hexagonal zinc indium sulfide (P3̄m1, #164) | HSE06 | theoretical E_g: 1.00 eV [lab value: ZnIn2S4 (hexagonal, P63mc): band gap = 2.5 eV (powder, 300 K, UV-Vis diffuse reflectance)]
AlNi₂Zr₂Sb (I4̄2d, #122) | HSE06 | theoretical E_g: 0.70 eV
Np₃CeCs₂O₁₂ (R3̄m, #166) | HSE06 | theoretical E_g: 3.35 eV
C₁₆H₁₄O₄ (Cc, #9) | r²SCAN+rVV10 | theoretical E_g: 3.21 eV
Cr₃Mn₁₃O₃₂ (C2/m, #12) | HSE06 | theoretical E_g: 2.12 eV
diopside (calcium magnesium metasilicate) | HSE06 | theoretical E_g: 7.01 eV
Hf₄NdLa₃O₁₄ (R3̄m, #166) | GW (G₀W₀@r²SCAN) (remark: 4f levels left out) | theoretical E_g: 6.37 eV
BiDy₂Na₃Te₆ (C2/m, #12) | HSE06 (remark: 4f levels left out) | theoretical E_g: 2.51 eV
NbGe (P6₃/mmc, #194) | PBEsol | theoretical E_g: 0.00 eV
AlAg₂KF₆ (R3̄, #148) | HSE06 | theoretical E_g: 4.57 eV
IrTaGe (P4̄3m, #215) | HSE06 | theoretical E_g: 0.00 eV [lab value: IrTaGe (cubic half-Heusler (LiAlSi-type), F-43m): band gap = 1.64 eV (ceramic, 300 K, UV-vis diffuse reflectance)]
K₂MnF₅·H₂O (P2₁/m, #11) | HSE06 | theoretical E_g: 4.01 eV
La2Si3O9 (P63/m) | HSE06 | theoretical E_g: 6.10 eV
ZnNb₂Ti₃ (Cmmm, #65), in the Ti₃Mo₂Zn lattice | PBEsol | theoretical E_g: 0.00 eV
KHg2AlTe4 (P3121) | HSE06 | theoretical E_g: 1.79 eV
MgGeP2 (I-42d) | GW (G₀W₀@r²SCAN) | theoretical E_g: 2.31 eV [lab value: MgGeP2 (sphalerite, F-43m): band gap = 2.0 eV]
NiAs-type barium oxide | HSE06 | theoretical E_g: 3.82 eV [lab value: BaO (Fm-3m): band gap = 4.2 eV (single crystal)]
In₈W (I4/mmm, #139) | HSEsol | theoretical E_g: 0.00 eV
La3PtO7 (Cmcm) | HSE06 | theoretical E_g: 0.55 eV
AlCr₂ZrC₂ (P6₃/mmc, #194) | r²SCAN+rVV10 | theoretical E_g: 0.00 eV
SnGeTe₃ (P3̄1m, #162) | vdW-DF3-opt2 | theoretical E_g: 0.00 eV
Al₂PBi (I4̄2d, #122), under uniaxial strain of +3% in the [001] direction, other dimensions fixed | LDA | theoretical E_g: 0.87 eV
Am2PoO2 (I4/mmm) | HSE06 | theoretical E_g: 0.22 eV
La₁.₈Bi₀.₂Sn₂O₇ (Fd3̄m, #227), random substitutional alloy | HSE06 (remark: The cell didn't keep the structure that is given, since the atoms of one kind of site moved 0.08 Å together, so its values are those of a distorted form) | theoretical E_g: 4.33 eV